* Rb2RuTaO6 (space group Imm2): r2SCAN+rVV10 mass density 6.21 g/cc, E_hull (compound itself excluded from the hull) 45 meV per atom, E_coh 5.49 eV per atom
* Mg2PdGa (space group Fm-3m): PBEsol mass density 5.59 g/cc, density of states at the Fermi energy 0.32 per eV per atom
* rocksalt SrO (space group Fm3̄m), ε_biax = -3% in the (001) plane: GW (G0W0 from PBE) calculated smallest direct gap 4.826 eV [observed: unstrained SrO (NaCl type, Fm-3m): smallest direct gap 5.79 eV (single crystal, 2 K, direct gap at X point)]
* orthorhombic Sr₂Co₂O₅ (space group Ima2): r2SCAN+U+rVV10 (remark: the magnetic order is undecided) magnetic moment 0.18 Bohr magnetons per atom
* tetragonal CaAgTeF (space group P4/nmm): LDA softest optical mode frequency at q = 0 (negative if unstable) 57.71 cm-1
* TaPtAl (space group F-43m): HSE06 calculated Eg^dir 1.20 eV, mass density 12.25 g/cc
* AgCuIn2 (space group Pmm2): PBEsol softest optical mode frequency at q = 0 (negative if unstable) 35.62 cm-1
* YCl, sheet, two layers, turned 180°, Cl over Cl: vdW-DF2 adhesion energy between the two layers 0.189 J m⁻²
* rhombohedral Y₂Fe₁₇C₃ (space group R3̄m): r²SCAN mass density 7.03 g/cc, E_hull (compound itself excluded from the hull) 48 meV per atom, E_coh 5.07 eV per atom, density of states at the Fermi energy 0.52 per eV per atom
* Ge2SiC (space group P-4m2), +3% biaxial strain in the (001) plane: r2SCAN+rVV10 near-Fermi-level density of states (DOS, window half-width ≈ 0.2 eV) 0.041 states/eV per atom, strain energy per atom 19.29 meV per atom, average in-plane normal stress (+ tensile, − compressive) 6.017 GPa
* orthorhombic WVC₂ (space group Pmm2): PET-MAD-S 1.6 (machine-learned potential) ΔHf -0.30 eV per atom
* ramsdellite TiO2 (space group Pnma): r2SCAN, of the electrons alone, at long wavelengths index of refraction 2.394, birefringence 0.421 [observed: TiO2 (anatase, I41/amd): refractive index 2.52 (powder, pigment); TiO2 (rutile, P42/mnm): size of the birefringence 0.287 (at 589 nm)]
* tetragonal Pr₂O₂Te (space group I4/mmm): r2SCAN+rVV10 atomic volume 21.6 Å3/atom [observed: volume 21.16 Å³/atom (diffraction)]
* orthorhombic Mn₂FeGe₂ (space group Pmma): r²SCAN max. atomic moment 3.56 Bohr magnetons, spontaneous magnetization 1.39 T, abs(P(EF)) 24 %, magnetic energy difference ΔE = E_other − EFM (lowest-energy other order) 24 meV per magnetic atom
* tetragonal ordered Mg₀.₅Zn₀.₅O (space group P4/mmm), strained +4.5% in shear between [001] and [100]: PBE calculated energy band gap 1.64 eV [observed: Mg0.5Zn0.5O (alloy): band gap 4.5 eV (film, metastable solid solution)]
* alpha-Mg₃Sb₂: PBEsol (remark: without LO-TO splitting) maximum zone-center phonon frequency (no LO-TO splitting) 246 cm-1
* monoclinic Sr(OH)₂·H₂O (space group Cm): r2SCAN+rVV10 mass density 2.95 g/cc, E_hull (compound itself excluded from the hull) 28 meV per atom, E_coh 4.13 eV per atom
* hexagonal HfC₂ (space group P6/mmm), cell parameters taken from HfB₂: LDA near-Fermi-level density of states (DOS, window half-width ≈ 0.2 eV) 0.302 states/eV per atom, Fermi velocity averaged over the Fermi surface 8.069 10⁵ m/s
* InAlP2 (space group P3m1): PBEsol atomic volume 22.8 Å3/atom
* rhombohedral InBPSb (space group R3m), ε_biax = -1.5% in the (0001) plane: PET-MAD-S 1.6 (machine-learned potential) atomic volume 21.2 Å3/atom
* hexagonal Fe₇Ru (space group P6̄m2), neutral missing iron atom (site 3 of 3), supercell of 24 atoms: LDA (remark: doubtful: the cells may be in different spin or electronic states, so their differences needn't come from the stated change) near-Fermi-level density of states (DOS, window half-width ≈ 0.4 eV) 1.501 states/eV per atom
* monoclinic HgTeO₄ (space group P2/c): r2SCAN+rVV10 with independent particles and HSE06's gap independent-particle electronic dielectric constant 4.23, spread in the absorption edge across light polarizations 0.56 eV, maximum theoretical power conversion efficiency (PCE) of a solar absorber layer 500 nm thick 4.0 %, α at λ = 589 nm 0.00 per μm
* monoclinic LaScS₄ (space group P2₁): r2SCAN+rVV10 ΔHf -1.91 eV per atom
* Th5OsAs4 (space group P4/nmm): r²SCAN magnetic moment 0.00 Bohr magnetons per atom
* tetragonal RaTaN₂ (space group P4/nmm): r2SCAN+rVV10 atomic volume 22.4 Å3/atom
* monoclinic SrAcVTcO₆ (space group P2₁/m): r²SCAN mass density 7.46 g/cc, E_coh 6.20 eV per atom
* alpha-alane (AlH₃), 10 GPa: GLLB-SC electron effective mass m* 0.38 m0
* cubic SrPt₂ (space group Fd3̄m): r²SCAN solar-weighted absorptance of a planar surface 40 %, plasmonic figure of merit −ε′/ε″ at 633 nm 0.49, reflectance R at λ = 633 nm 64 %, light transmittance τv of a layer of thickness 10 nm under daylight illumination 27 %
* tetragonal Na₂LiPS₄ (space group I4̄2m): HSE06 calculated energy band gap 3.48 eV
* tetragonal YInN₂ (space group P4̄m2): PET-OMat-S+D3(BJ) (machine-learned potential) elastic modulus C44 39.19 GPa, VRH Poisson's ratio 0.376, longitudinal sound velocity vl (polycrystalline) 5.248 km/s, polycrystalline shear wave velocity 2.341 km/s, Debye temperature (elastic) 306.4 K
* KScTe2 (space group I4/mcm): r2SCAN+rVV10 ΔHf -1.32 eV per atom
* trigonal HfSeTe (space group P3m1), two-dimensional crystal, 4-layer-thick film: PBE+D3(BJ) cleaving energy 0.48 J m⁻²